r2SCAN run on amorphous SiO2/largely crystalline HfO2 with an oxide layer of 50% Be and 50% La, at 3.6×10¹⁴ cations/cm² (remark: a learned potential made the glass; this method failed its lab check) finished: Vt shift = -0.301 V, thickness increase = 1.045 Å, per-cation energy referenced to the corresponding crystalline oxide = -0.011 eV
r2SCAN run on C15 UIr2 finished: cell volume per atom = 17.8 Å3/atom [lab value: volume 17.64 Å³/atom (diffraction)]